Computed values

According to HSE06 hybrid DFT, trigonal TlNiRhCl<sub>6</sub> (space group P312) has a computed energy gap of 3.1 eV. According to LDA (VWN), tetragonal GdBi<sub>2</sub>O<sub>4</sub>Cl (space group P4/mmm) (-3% equibiaxial strain in (001), other strain components zero) has a computed energy gap of 0.8 eV. Measurements on unstrained GdBi2O4Cl (P4/mmm) find a band gap of 2.34 eV (powder, diffuse reflectance). According to r2SCANh, delafossite copper(I) ferrite has a computed energy gap of 1.6 eV. Experimentally, it has a band gap of 1.5 eV (delafossite, indirect, approximate). At the HSE06 hybrid DFT level, orthorhombic silicon(IV) oxide (space group P2<sub>1</sub>2<sub>1</sub>2<sub>1</sub>) (biaxial ε<sub>∥</sub> = -0.5%, (001) plane) shows a computed energy gap of 7.4 eV. Experiment gives unstrained SiO2 (amorphous, fused silica) a band gap of 9.0 eV (298 K). According to r2SCAN meta-GGA, cubic K<sub>22</sub>Ga<sub>6</sub>Te<sub>7</sub> (space group Fm-3m) has a computed energy gap of 0.0 eV. According to AM05, PtNi3O6 (space group R3) (+1% biaxial strain in the (0001) plane) (remark: doubtful: the gap is so narrow that the bands may be crossed or inverted) has a computed energy gap of 0.1 eV. According to HSE06 hybrid DFT, rhombohedral CaZn(CO<sub>3</sub>)<sub>2</sub> (space group R-3) has a computed energy gap of 6.2 eV. According to r2SCAN meta-GGA, tetragonal cobalt mercury tetraselenocyanate (space group I-4) has a computed energy gap of 1.8 eV. According to revM06, trigonal CaMg<sub>2</sub>Sb<sub>2</sub> (space group P-3m1) has a computed energy gap of 2.6 eV. According to r2SCAN meta-GGA, monoclinic K<sub>2</sub>Cd<sub>2</sub>IrO<sub>6</sub> (space group C2/m) has a computed energy gap of 0.6 eV. At the HSE06 hybrid DFT level, monoclinic K<sub>2</sub>FePu<sub>3</sub>O<sub>12</sub> (space group C2/m) shows a computed energy gap of 2.1 eV. At the HSE06 hybrid DFT level, rhombohedral PbZr(BO<sub>3</sub>)<sub>2</sub> (space group R-3c) shows a computed energy gap of 5.5 eV.